* Ce2O3 (P-3m1): vdW-DF2 average volume per atom 17.0 Å^3/atom; vs experimental value: Ce2O3 (P321): volume = 15.80 Å³/atom (diffraction)
* MgCu2Cl4 (C2): BEEF-vdW average volume per atom 24.0 Å^3/atom
* AuPS2 (Pm), +2% biaxial strain in the (100) plane: PET-MAD-S 1.6+D3(BJ) (machine-learned potential) average volume per atom 22.5 Å^3/atom
* D022 Mn3Ge: DFT-r2SCAN average volume per atom 12.8 Å^3/atom
* Te2Se (R3m), at 0.5 GPa: rev-vdW-DF2 average volume per atom 30.1 Å^3/atom
* ordered Ta0.5Nb0.5Ru3 (P4/mmm): DFT-r2SCAN average volume per atom 14.5 Å^3/atom
* CuPb2O2BrCl (Cm): r²SCAN+rVV10 average volume per atom 20.1 Å^3/atom
* C16H12Cl2O2 (P-1): r²SCAN+rVV10 average volume per atom 9.7 Å^3/atom
* Ga8Pd2Mg (C2/m): DFT-r2SCAN average volume per atom 18.2 Å^3/atom
* TaAgCu (P4/nmm): DFT-PBEsol average volume per atom 15.4 Å^3/atom
* AuNb3C2 (P6_3/mmc): DFT-r2SCAN average volume per atom 13.8 Å^3/atom
* InSb2Se4Cl (C2/m): r²SCAN+rVV10 average volume per atom 27.1 Å^3/atom